| Compound | Space group | System | Functional | Remark | Result | lab value |
|---|---|---|---|---|---|---|
| RbY(TeO3)2 | Pnma | - | r2SCAN | - | zz component of the Rb electric-field-gradient tensor in its principal axis system 4.04 ×10²¹ V/m²; Rb-site field-gradient asymmetry parameter 0.15; unsigned quadrupole coupling constant (QCC) of Rb 13.1 MHz; highest ν$_{NQR}$(Rb) 6.55 MHz; zz component of the Y electric-field-gradient tensor in its principal axis system 1.85 ×10²¹ V/m²; Y-site field-gradient asymmetry parameter 0.30 | - |
| B$_{2}$CuY$_{2}$ | Cmmm | - | r2SCAN | - | imaginary part of the interband dielectric function at 3 eV 10; imaginary part of the interband dielectric function at 5 eV 6.6 | - |
| Co$_{5}$Sc$_{4}$Ta | P4/mmm | - | r2SCAN | - | occupation n_3d per Sc atom 2.0; band center ε_3d − E$_{F}$ of occupied Sc states -1.75 eV; occupation n_5d per Ta atom 4.1; band center ε_5d − E$_{F}$ of occupied Ta states -2.94 eV; occupation n_3d per Co atom 7.9; band center ε_3d − E$_{F}$ of occupied Co states -1.96 eV | - |
| RhRuV$_{6}$ | Cmmm | - | r2SCAN | - | stiffness coefficient c$_{11}$ 415 GPa; stiffness coefficient c$_{12}$ 147 GPa; stiffness coefficient c$_{13}$ 147 GPa; stiffness coefficient c$_{22}$ 346 GPa; stiffness coefficient c$_{23}$ 210 GPa; stiffness coefficient c$_{33}$ 349 GPa | - |
| Zr3Al | Pm-3m | - | B3LYP | - | V/N 21 Å³ per atom | volume 21.18 Å³/atom (diffraction) |
| non-crystalline Hf$_{16.67}$Si$_{16.67}$O$_{66.67}$ (at.%) | - | carbon on the oxygen site, arithmetic mean over sites | HSE06 | this method failed its lab check; a learned potential made the glass | E(+2/+1) - E$_{VBM}$ 2.75 eV; E$_{CBM}$ - E(+2/+1) 3.19 eV; E(+1/0) - E$_{VBM}$ 3.11 eV; E$_{CBM}$ - E(+1/0) 2.83 eV; E(0/-1) - E$_{VBM}$ 3.49 eV; E$_{CBM}$ - E(0/-1) 2.45 eV | - |
| GeNb$_{3}$Si$_{3}$W | Pm | - | r2SCAN | - | ΔE$_{f}$ -0.2 eV atom⁻¹ | - |
| Au$_{8}$FeMnSc$_{2}$ | I4/mmm | - | r2SCAN | - | softest optical mode frequency at q = 0 (negative if unstable) 40.42 cm⁻¹ | - |
| Ga$_{2}$S$_{2}$Te | I4$_{1}$md | nickel on the gallium site | r²SCAN+rVV10 with HSE06 band edges | - | luminescence band width at room temperature for capture of an electron by the defect with charge 0 0.28 eV | - |
| AgAl$_{2}$B$_{2}$O$_{7}$ | C2 | - | r2SCAN | has imaginary modes | softest phonon mode frequency (negative if unstable) -125 cm⁻¹; highest phonon frequency ω$_{max}$ 1395 cm⁻¹; highest zone-centre LO frequency 1370 cm⁻¹ | - |
| AgPt$_{2}$W | P4/mmm | - | r2SCAN | - | W-site field-gradient asymmetry parameter 0.00; zz component of the Ag electric-field-gradient tensor in its principal axis system 2.79 ×10²¹ V/m²; Ag-site field-gradient asymmetry parameter 0.00 | - |
| KTlTiF6 | P312 | - | r2SCAN | - | conduction-band effective mass 24.00 m0 | - |
| non-crystalline Si$_{0.71}$Al$_{0.29}$O$_{0.928}$N$_{0.618}$ | - | - | r²SCAN+rVV10 | a learned potential made the glass | gravimetric density 2.803 g/cc; tensile modulus 153.611 GPa; mean cationic coordination number ⟨CN⟩ 4.068; average nearest-neighbor bond length 1.729 angstrom; energy of formation ΔE$_{f}$ -2.166 eV atom⁻¹ | - |
| NaPb2NpO6 | P21/c | - | r²SCAN shifted to the HSE06 gap + SOC | - | refractive index at 589 nm at 22° to the c axis 2.38; refractive index n$_{b}$ at 589 nm 2.42; refractive index at 589 nm in a direction 11° from the a axis 2.54 | - |
| AlGaP$_{2}$ | P-4m2 | - | AFQMC on cohesion (with the RPA's size correction) | - | AFQMC atomization energy per atom 4.03 eV atom⁻¹; fraction of the cohesive energy due to electron correlation 41.4 % | - |
| CrF$_{5}$Sr | P2$_{1}$2$_{1}$2$_{1}$ | - | HSE06 | - | highest Cr on-site moment magnitude within atom-centered spheres 2.39 Bohr magnetons | - |
| B$_{2}$CS | I-42d | - | AMSET without the carriers' screening of phonons (r²SCAN's bands fitted to HSE06's, with spin-orbit coupling) | - | μ$_{e}$ (AMSET, 900 K) 86 cm²/(V s); n-type PF_max at 900 K calculated with AMSET 37.5 μW/(cm K²); AMSET thermopower at n = 10¹⁹ cm⁻³ and T = 900 K -411 μV K⁻¹; maximum figure of merit zT under electron doping at 900 K using an assumed lattice thermal conductivity 1.52; electron drift mobility along the second-best axis at T = 900 K from AMSET 124 cm²/(V s); electron POP scattering rate at 900 K (undoped crystal) 30.6 per ps | - |
| Cr$_{5}$Rh$_{6}$Sb | C2/m | - | r2SCAN | - | total magnetic moment per atom 0.0 Bohr magnetons per atom | - |
| Ge$_{4}$SSe$_{4}$Sn | R3m | - | HSE06 | - | V/N 24 Å³ per atom | - |
| Ir$_{2}$Sn$_{4}$Y$_{3}$ | C2/m | - | r2SCAN | - | imaginary part of the interband dielectric function at 0.5 eV 42; imaginary part of the interband dielectric function at 0.75 eV 33; imaginary part of the interband dielectric function at 1 eV 26; imaginary part of the interband dielectric function at 1.25 eV 21; imaginary part of the interband dielectric function at 1.5 eV 19; imaginary part of the interband dielectric function at 2 eV 19 | - |
| CFeY$_{2}$Zn | P4/mmm | - | r2SCAN | - | lattice constant a 4.956 angstrom; lattice parameter c 3.635 angstrom; volumetric mass density 5.784 g/cc; nearest-neighbor distance averaged over all atoms 2.333 angstrom; distance from iron to the closest atom in its first coordination shell 1.818 angstrom; longest Fe–X distance (X = first-shell neighbor) 1.818 angstrom | - |
| CeZnSbO | P4/nmm | at 300 K | r2SCAN | - | lattice contribution to the thermal conductivity along a within one grain of size 100 nm 2.5 W m-1 K-1; lattice thermal conductivity κ$_{L}$ of an individual 100 nm crystallite along the b axis 2.5 W m-1 K-1; κ$_{L}$ along c in a single 100 nm grain 0.70 W m-1 K-1 | - |
| film of Zn$_{2}$SnO$_{4}$ (001) (Imma) [spinel (100)] on CaPtO$_{3}$ (011) (Cmcm) | - | - | r²SCAN+rVV10 | - | work of separation per unit area 2.17 J/m^2; minimum interfacial distance 1.87 angstrom | - |
| La$_{2}$Mg$_{3}$Zn$_{2}$ | C2/m | - | r2SCAN | - | ΔE$_{f}$ -0.2 eV atom⁻¹ | - |